Calculated properties

Formula, Space group, System, Theory, Remark, Result, measured
Pd(NH3)4Cl2·4NH3, P21/c, -, HSE06, -, computed smallest direct gap 5.30 eV; computed SOC-corrected band gap 5.24 eV, -
GeO₄V, "I-4, No. 82", -, HSE06, -, max. abs. magnetic moment per V atom (within atomic spheres) 0.74 μ_B, -
Al₃InP₂Sb₂, "Cm, No. 8", constrained to the GaAl₃P₂Sb₂ lattice, PET-OMat-S (machine-learned potential), without LO-TO splitting, highest-frequency Γ mode without LO–TO splitting 443 1/cm, -
Ga5Sn, Immm, -, r²SCAN, -, absorptive part of the interband relative permittivity at 0.5 eV 233; absorptive part of the interband relative permittivity at 0.75 eV 88; absorptive part of the interband relative permittivity at 1 eV 49; absorptive part of the interband relative permittivity at 1.25 eV 36; absorptive part of the interband relative permittivity at 1.5 eV 32; absorptive part of the interband relative permittivity at 2 eV 22, -
AlPt₉V₂, "P4/mmm, No. 123", -, r²SCAN, "metallic, and in good metals electrons carry most of the heat", B/G ratio 2.40; longitudinal sound velocity 4.72 km s⁻¹; shear wave velocity 2.44 km s⁻¹; average sound velocity 2.74 km s⁻¹; Debye temp. 332 K; minimum lattice thermal conductivity κ_min 0.89 W/m·K, -
zinc bisulfate, "P2₁/c, No. 14", -, r²SCAN, -, K_0 40 GPa, -
perovskite cadmium hafnate, -, -, r²SCAN, -, energy separation ΔE to the next valence band 0.00 eV, -
C₂₈H₂₂Cl₂N₄O₈Re₂, "P-1, No. 2", -, HSE06, -, computed smallest direct gap 3.07 eV; computed SOC-corrected band gap 2.95 eV; computed spin-orbit-corrected direct band-gap energy 2.98 eV, -
YbMn2As2, P-3m1, -, r²SCAN, -, K_0 62 GPa, -
S₈Ta₄Zr, "P6₃/mmc, No. 194", -, r²SCAN, -, 4d orbital population per Zr atom (occupied states) 2.7; 5d orbital population per Ta atom (occupied states) 4.0; 3p orbital population per S atom (occupied states) 4.5; DOS-weighted average of E − E_F over occupied S 3p states -4.72 eV, -
HfNa₂O₇Si₂, "P-1, No. 2", -, the RPA on the volume (on PBEsol's orbitals), -, volume in the random-phase approximation 12.39 Å^3/atom, "volume 12.39 Å³/atom (293 K, diffraction)"
Mg₄Pt₅Sc, "P4/mmm, No. 123", -, r²SCAN, -, "intraband plasma frequency 6.01 eV; root mean square (RMS) electron velocity on the Fermi surface 8.94 ×10⁵ m/s; λ × ρ_0 12.7 ×10⁻¹⁶ Ω m²; ω_p,min 4.76 eV; maximum plasma energy ħω_p 6.55 eV; resistivity–mean free path product along the best axis 10.9 ×10⁻¹⁶ Ω m²", -
AlGaSb₂, "Pmm2, No. 25", -, PBEsol, -, "longitudinal wave velocity of the polycrystalline aggregate 4.367 km s⁻¹; speed of sound (shear waves, polycrystal) 2.487 km s⁻¹; θ_D^el 268.3 K", -
Ba2ZnO3, Immm, -, G0W0+BSE, -, lowest direct exciton binding energy 0.504 eV; n_BSE(589 nm) 2.255, -
inverse spinel ferrous orthotitanate, "Imma, No. 74", -, revPBE+D3, D3 may have made this false, net magnetization 0.02 μB per atom, "Fe2TiO4 (spinel, Fd-3m): saturation moment per atom 0.0514 μB"
C4Br4S3, P-1, +1.5% biaxial strain in the (010) plane, r2SCAN+D3(BJ), doubtful, directional harmonic mean hole mass ⟨1/m_h*⟩⁻¹ 2.739 m0, -
FeO₃Tl, "Pnma, No. 62", -, r2SCAN+U, -, net magnetization 0.00 μB per atom, -
CoCrP₂, "Pmn2₁, No. 31", -, r2SCAN + SOC, -, BH_max limit 52 kJ/m³; spin-only magnetisation 0.51 T, -
YScIn2N4, I-4m2, -, r²SCAN, -, lattice constant a 4.733 angstrom; lattice parameter c 9.242 angstrom; ρ 6.731 g/cm^3; ⟨d_NN⟩ 2.279 angstrom; minimum interatomic distance 2.237 angstrom, -
tetraindium triselenide, "Pnnm, No. 58", -, r2SCAN+rVV10, -, computed hydrostatic deformation potential of the lowest direct gap (dE/d ln V) 1.58 eV; incompressibility K 32.8 GPa, -
BiNSr₃, "Pm-3m, No. 221", -, r2SCAN+rVV10 shifted to the HSE06 gap, -, "direct absorption coefficient at 589 nm 13 per μm; ideal solar cell efficiency η (thickness L = 0.5 μm, direct absorption) 28.0 %", -
GeSi₃Sn₄, "R3m, No. 160", -, PET-OMat-S (machine-learned potential), -, enthalpy of formation 0.19 eV/atom, -
K2S2O6, P321, -, r²SCAN, -, mean Bader charge on potassium atoms 0.91 e; mean Bader charge on sulfur atoms 3.29 e; mean Bader charge on oxygen atoms -1.40 e, -
Fe2P-type dimanganese phosphide, -, -, r²SCAN, -, "volume dependence of the magnetic moment, ∂ln m/∂ln V 1.31; incompressibility K 105 GPa", -
K3Pa2NpSe6, C2/m, -, r2SCAN+rVV10, -, DOS at E_F with SOC 0.40 per eV per atom, -
caesium hexafluoroosmate(V), "R-3m, No. 166", applied [1-100]–[11-20] shear of +2.4%, PBEsol, -, net magnetization 0.38 μB per atom, -
OPt₂Zr₄, "I4/mmm, No. 139", -, r²SCAN, -, absorption cross section per unit volume of a small sphere in water from 400 to 700 nm 15 μm²/μm³; absorption cross section per unit volume of a small sphere in water from 700 to 1350 nm 4.6 μm²/μm³, -
Sc7Zr3, C2/m, -, r²SCAN, -, "volume dependence of the magnetic moment, ∂ln m/∂ln V 5.63; incompressibility K 62.0 GPa", -
AgBa₆Ni, "P-31c, No. 163", -, r²SCAN, -, 5p orbital population per Ba atom (occupied states) 6.0; DOS-weighted average of E − E_F over occupied Ba 5p states -14.55 eV; 3d orbital population per Ni atom (occupied states) 9.2; DOS-weighted average of E − E_F over occupied Ni 3d states -1.50 eV; 4d orbital population per Ag atom (occupied states) 9.9; DOS-weighted average of E − E_F over occupied Ag 4d states -5.09 eV, -
Au₄BaSr, "P6/mmm, No. 191", -, r²SCAN, -, absorption cross section per unit volume of a small sphere in water from 400 to 700 nm 22 μm²/μm³; absorption cross section per unit volume of a small sphere in water from 700 to 1350 nm 13 μm²/μm³, -
Ga₃Ni₁₂Sn, "P4/mmm, No. 123", -, r²SCAN, -, electric field gradient (EFG) V_zz at tin nuclei 2.01 ×10²¹ V/m²; EFG asymmetry parameter η at the Sn site 0.00, -
BaO₄TlV, "Pnma, No. 62", -, r²SCAN, -, electron mass parallel to the a-axis 2.2 m0; electron effective mass m_e* along the b direction 2.3 m0; electron effective mass along [001] 11 m0, -